DFT results

Crystal, Symmetry, Case, Functional, Remark, Result, lab value
In2B2N3P, Pmm2, P = 2 GPa, rev-vdW-DF2, -, m_e* 0.24 mₑ, -
perovskite potassium magnesium fluoride, Pm-3m, -, SCAN, without LO-TO splitting, highest optical phonon frequency at Γ 492 cm^-1, "highest zone-centre phonon 457 cm⁻¹ (at room temperature, by far-infrared reflectivity, on a single crystal)"
InGaNAs(11-20) surface, P3m1, film thickness 5.6 Å, PBEsol, -, surface electron affinity (EA) 4.7 eV, -
LuB2C2, Pbam, spin-restricted, r2SCAN, -, density 7.38 g cm⁻³; cohesive energy per atom 6.90 eV atom⁻¹; total DOS at the Fermi energy 0.16 per eV per atom, -
GdC4, P21/c, -, r2SCAN, -, density 5.85 g cm⁻³; cohesive energy per atom 7.06 eV atom⁻¹; total DOS at the Fermi energy 0.27 per eV per atom, -
Li5Al6H2F2, R-3m, -, "r²SCAN+rVV10, from the Fermi surface", -, mean plasma frequency 5.66 eV, -
In4P3As, Amm2, -2% uniaxial strain along [001], HSE06@PBE, -, calculated minimum direct band gap 0.992 eV, -
bct indium, -, P = 2 GPa, r2SCAN, doubtful: it relaxed to a cell whose proportions differ from the given one's by over 8%, mean density of states in a window of roughly ±0.2 eV centred on E_F 0.394 states/eV per atom; average Fermi velocity 16.54 10⁵ m/s; free-carrier plasma energy averaged over all directions 11.01 eV; basal-plane Drude plasma energy ħω_p 10.73 eV; Drude plasma frequency for light polarized along c 11.56 eV; direction-averaged resistivity scaling figure of merit (ρ_0λ) 7.141 10⁻¹⁶ Ω m², In (I4/mmm) at ambient pressure: plasma energy 10.9 eV (unrestricted Drude plus two-Lorentz fit)
ZrAs, Fm-3m, -, r2SCAN, -, density 6.78 g cm⁻³; energy above the lowest-energy combination of other phases 65 meV per atom; cohesive energy per atom 5.55 eV atom⁻¹; total DOS at the Fermi energy 0.50 per eV per atom, -
NbGaGe, Cmcm, -, r2SCAN, -, volume per atom 16 Å3/atom, -
ReC2, P63/mmc, -, PBEsol, -, formation enthalpy 1.4 eV atom⁻¹, -
LiMo2S4F, R-3m, -, r2SCAN, -, magnetization M 0.0 μB per atom, -
TaWMoAl, F-43m, -, PBEsol, -, bulk modulus 225 GPa, -
CsCu4TeSe2, P4/nmm, -, r2SCAN, -, density 6.51 g cm⁻³; cohesive energy per atom 3.36 eV atom⁻¹; total DOS at the Fermi energy 0.506 per eV per atom, -
Ba2Sn(BO3)2, C2/m, -, r2SCAN, -, density 5.27 g cm⁻³; energy above the lowest-energy combination of other phases 133 meV per atom; cohesive energy per atom 5.92 eV atom⁻¹, -
BiUTe, I4/mmm, -, r²SCAN+rVV10, -, energy above the lowest-energy combination of other phases 19 meV per atom; total DOS at the Fermi energy 0.42 per eV per atom, -
BiSbSeTe2, Pm, "atomically thin sheet, 2-layer-thick film", PBE+D3(BJ), -, cleavage energy 0.4 J/m2, -
TlMoO3, Fd-3m, -, r2SCAN, -, maximum on-site magnetic moment 0.51 μB; spontaneous magnetization 0.14 T; unsigned degree of spin polarisation at E_F 91 %; energy change from FM to the most stable non-FM ordering 38 meV per magnetic atom, -
Na2(OH)2·H2O, Cm, -, r²SCAN+D3, -, density 2.13 g cm⁻³, -
MnSnO3(OH), Cc, -, a study of an altermagnet's splitting in HSE06 (with r²SCAN+rVV10's k-mesh correction), -, average altermagnetic spin splitting (HSE06) 0.064 eV, -
LiCuMnS2, Fdd2, -, HSE06, -, volume per atom 18 Å3/atom, -
MnAs2O4, P21, "double counting: following, kelvin: 600", PBEsol+DMFT at 600 K, -, magnetic-ion contribution to the states at the poorer edge of the DMFT gap (0 if there is no gap or a wide band sets it) 2 %; average long-lived magnetic moment of the Mn atoms from DMFT 4.8 μB, -
rocksalt scandium nitride, Fm-3m, uniaxially strained by +2% along [001], r2SCAN, -, volume per atom 12 Å3/atom, unstrained ScN (Fm-3m): volume 10.94 Å³/atom (diffraction)
ScInN2, P4/mmm, -, LDA, -, bulk modulus 208 GPa, -
Ba2Ir3B2, P63/mmc, spin-restricted, r2SCAN, -, density 11.52 g cm⁻³; cohesive energy per atom 5.79 eV atom⁻¹; total DOS at the Fermi energy 0.48 per eV per atom, -
Fe2NiPtN, P4/mmm, -, PBE, -, maximum on-site magnetic moment 2.45 μB; spontaneous magnetization 1.28 T; unsigned degree of spin polarisation at E_F 69 %; energy change from FM to the most stable non-FM ordering 39 meV per magnetic atom, -
K5Ag2Se2Cl3, P-3m1, -, HSE06, -, calculated E_g 1.4 eV, -
NaY2Ru(100) surface, Fm-3m, -, r²SCAN+rVV10, -, work function Φ 2.9 eV, -
silicon carbide, P3m1, uniaxially strained by -1% along [1-100], PET-OMAD-S (machine-learned potential), -, "lattice thermal conductivity at 300 K, averaged over x, y and z 309.5 W m⁻¹ K⁻¹; κ_ph(300 K) perpendicular to the c axis 355.6 W m⁻¹ K⁻¹; c-axis lattice thermal conductivity at 300 K 217.3 W m⁻¹ K⁻¹; mean phonon thermal conductivity κ_ph at 300 K, excluding phonon-isotope scattering 347.8 W m⁻¹ K⁻¹", "unstrained SiC (4H, P63mc): thermal conductivity 345 W/(m K) (single crystal, along c, 300 K, semi-insulating); unstrained SiC (hexagonal α, P63mc): thermal conductivity 490 W/(m K) (single crystal, in the basal plane, 298 K); unstrained SiC (α, P63mc): thermal conductivity 500 W/(m K) (298 K)"
CoSnO3, R3c, -, PBE+U, not the ground state, highest spin magnetic moment among all atomic sites 2.641 μB, -
K3CuS2, Ibam, -, HSEsol, -, "calculated smallest direct band-gap energy E_g,dir 3.03 eV; density 2.26 g cm⁻³; energy above the lowest-energy combination of other phases 78 meV per atom", -
NaInSe2, R-3m, -, PBEsol, -, "wavenumber of the lowest-lying optical phonon at the Brillouin zone centre (negative if imaginary) 93.47 cm^-1; lattice thermal conductivity at 300 K, averaged over x, y and z 1.843 W m⁻¹ K⁻¹; κ_ph(300 K) perpendicular to the c axis 2.252 W m⁻¹ K⁻¹; c-axis lattice thermal conductivity at 300 K 1.026 W m⁻¹ K⁻¹; mean phonon thermal conductivity κ_ph at 300 K, excluding phonon-isotope scattering 1.852 W m⁻¹ K⁻¹", -